With r2SCAN, we obtain for zinc-blende germanium carbide (remark: without LO-TO splitting) a top optical phonon of 672 cm⁻¹.

Calculations on BaHf2O5 (I4/mcm, no. 140) with r2SCAN yield a density of 8.80 g/cm³, an energy above competing phases of 241 meV/atom and a cohesive energy of 7.09 eV/atom.

With r²SCAN+rVV10 with independent particles and HSE06's gap, we obtain for KCuZrSe3 (Cmcm, no. 63) an electronic permittivity by independent particles of 8.60, a spread of the onset of absorption between polarisations of 0.79 eV, a limiting solar efficiency of a film 500 nm thick of 29.0 % and an absorption coefficient at 589 nm of 8.58 per μm.

With r²SCAN+D4, we obtain for SbOBr (Pnma) a volume of 25.1 Å³ per atom.

Calculations on MgCuZn2O4 (Pm, no. 6) with LDA yield a largest spin moment on one atom of 0.464 μB.

With r2SCAN, we obtain for alpha-copper diarsenate a calculated least direct gap of 1.41 eV.

Measurements on CuBS2 (I-42d) find an optical gap of 3.61 eV (at an unstated temperature, by diffuse reflectance, on a powder). Calculations on CuBS2 (Pna2_1, no. 33) with HSE06 yield a calculated least direct gap of 3.51 eV.

In experiments on CdSe (P63mc) at ambient pressure, the hole mass is 0.6 m_e. Calculations on hexagonal cadmium(II) selenide (at 3 GPa) with LDA yield a hole mass (harmonic mean over directions) of 0.148 m_e.